compound & symmetry & case & experiment & functional & remark & result \\
\hline
Sr2GaSbS5 & Pnma & (210) surface & - & r2SCAN+rVV10 & - & surface energy 0.4 J/m² \\
AlSb(110)/AgInSe$_2$(110) junction, fit 2 & - & - & - & r2SCAN+rVV10 with HSE06 band edges & not checked against measurements & valence offset (film less substrate) 0.81 eV; conduction offset (film less substrate) 1.49 eV \\
Ba$_2$La$_2$Mn$_4$O$_{11}$ & Cmmm & - & - & HSE06 hybrid DFT & - & computed least direct gap 2.44 eV \\
CaZrO3 & R-3 & - & - & r2SCAN meta-GGA & - & elastic constant (C11) 266 GPa; elastic constant (C12) 131 GPa; elastic constant (C13) 78.5 GPa; elastic constant (C33) 178 GPa; elastic constant (C44) 58.4 GPa; elastic constant (C14) 9.1 GPa \\
C$_{14}$H$_{16}$F$_2$N$_2$O$_3$ & P-1 & - & - & r2SCAN+rVV10 shifted to the HSE06 gap & - & refractive index at long wavelengths 1.68; electronic permittivity 2.83; refractive index at 589 nm 1.72; birefringence at long wavelengths 0.221; birefringence at 589 nm 0.258; Abbe number 26 \\
U$_2$RhC$_2$(001) slab & I4/mmm & 12.3 Å film & - & PBEsol+SOC & - & net magnetic moment 0.3 μB per atom \\
In2CN2O2 & P-3m1 & - & - & r2SCAN meta-GGA & - & computed band gap 2.5 eV \\
ThZn$_4$Ga$_3$ & P4/mmm & - & - & r2SCAN meta-GGA & - & nearest neighbours (Ga–Ga) 2.41 Å; nearest neighbours (Zn–Ga) 2.53 Å; nearest neighbours (Th–Ga) 3.26 Å \\
AlFeO$_3$ & R3c & - & AlFeO3 (Pna21): volume 9.85 Å³/atom (298 K, diffraction) & GAM & not the ground state & volume 10 Å³ per atom \\
Sm$_3$CuSiS$_7$ & P6$_3$ & at 300 K & - & r2SCAN meta-GGA & - & cubic forces at classical thermal displacements percent of harmonic 17; four phonon percent of heat carrying phonons scattering 5; tunnelling percent of conductivity 7 \\
Mg$_3$Y$_4$Sn & R-3m & Ag$_\text{Mg}$ center (next to 3 Mg, 3 Sn and 8 Y), 1 in 12 & - & DFT (PBEsol) & - & substitution energy -0.3 eV \\
HgMnBr3 & C2/m & - & - & r2SCAN+U+rVV10 & - & net magnetic moment 0.0 μB per atom \\
Cs2EuP4O12 & I-4 & - & - & r2SCAN meta-GGA & - & mean Bader charge (Cs) 0.90 e; mean Bader charge (Eu) 1.73 e; mean Bader charge (P) 3.85 e; mean Bader charge (O) -1.58 e \\
LuCu$_6$O$_8$Br & Fm-3m & - & - & HSE06 hybrid DFT & - & computed band gap 0.0 eV \\
Ti$_2$NbSi$_2$ & P4/mbm & - & - & r2SCAN meta-GGA & - & interband ε2 (0.5 eV) 58; interband ε2 (0.75 eV) 37; interband ε2 (1 eV) 36; interband ε2 (1.25 eV) 30; interband ε2 (1.5 eV) 24; interband ε2 (2 eV) 19 \\
CaGa2S4 & Fddd & interstitial H, in the growth that favours it most & - & r2SCAN with HSE06 band edges & - & formation energy with Fermi level in mid gap 1.81 eV \\